Computed values

compound	space group	case	method	remark	result	experimental value
AlGeSe	R-3m	-	r²SCAN+D4	-	sliding energy barrier 1.21 meV/Å²	-
Cd8SeTe7	F-43m	-	r²SCAN+rVV10	-	Cd RMS displacement per axis at 0 K 0.049 angstrom; Te RMS displacement per axis at 0 K 0.043 angstrom; Se RMS displacement per axis at 0 K 0.047 angstrom	-
TiTaCu5Pt	Pmm2	-2.4% biaxial strain in the (001) plane	r2SCAN	-	largest Ta–ligand distance in the first coordination shell 2.778 angstrom; (001) out-of-plane strain 2.726 %	-
C3LuNY7	R3m	pressure: 3 GPa	r2SCAN	-	a 7.070 angstrom; cell length c 17.75 angstrom; ρ_calc 5.493 g cm⁻³; average nearest-neighbor distance 2.425 angstrom; min. C–1NN distance 2.397 angstrom; largest C–ligand distance in the first coordination shell 2.465 angstrom	-
Al17N3O21	P1	C_O, 1a site, fractional coordinates 0.15, 0.9, 0.17, growth limit where the defect forms most readily	r²SCAN with HSE06 band edges	further charges may be stable	formation energy at the VBM for charge state +1 2.68 eV; formation energy at the VBM for charge state 0 4.58 eV; formation energy at the VBM for charge state -1 6.61 eV; formation energy at the VBM for charge state -2 10.28 eV	-
tetragonal WSi2(001) on cubic PbTiO3(100)	-	-	r²SCAN+rVV10	this method failed a lab check: work of separation	interface separation energy 1.92 J m-2	-
Tl3Bi3USe8 (thallium bismuth uranium selenide)	R-3m	-	r²SCAN+rVV10	-	Bader volume averaged over Tl sites 31.1 Å3; Bader volume averaged over Bi sites 23.9 Å3; Bader volume averaged over U sites 21.1 Å3; Bader volume averaged over Se sites 34.0 Å3	-
RuRhZnSn	F-43m	(100) surface, ending in half a plane of ZnSn over RuRh	r2SCAN	-	mean in-plane tensile surface stress 1.6 N/m	-
FeCo2Ni	Cmme	-	r2SCAN	-	μ_Fe 2.97 μ_B; μ_Ni 0.77 μ_B	-
CN2Sr	Pnnm	-	r²SCAN+rVV10	-	volume 16.1 Å^3/atom	CN2Sr (R-3m): volume = 17.12 Å³/atom (293 K, diffraction)
Ni2RhGe (nickel rhodium germanide)	P4/mmm	-	r2SCAN	-	μ_Ni 0.48 μ_B; μ_Rh 0.16 μ_B	-
Ta-V-Cr compound Ta2VCr3	R-3m	-	r2SCAN	-	Bader volume averaged over Ta sites 15.9 Å3; Bader volume averaged over V sites 11.4 Å3; Bader volume averaged over Cr sites 13.5 Å3	-
Sc-Nb-Ga compound Sc5NbGa6	C2/m	-	r2SCAN	-	formation energy per atom -0.56 eV per atom	-
Ti2SnSe6 (titanium tin selenide)	C2/m	-	LDA	doubtful: it includes the strain energy of another functional's geometry	formation energy per atom -0.84 eV per atom	-
K2Na3GaBr6 (potassium sodium gallium bromide)	C2/m	-	r²SCAN+rVV10	-	hole band mass in a direction inclined at 21° to [001] 1.0 m0; m*h (9° off [101]) 2.0 m0; hole effective mass along b 2.7 m0	-
Cu2InSScSe3	P1	constrained to the Cu2InAlSe3S lattice	SevenNet-0 (machine-learned potential)	-	softest optical mode frequency at q = 0 (negative if unstable) 33.03 cm^-1	-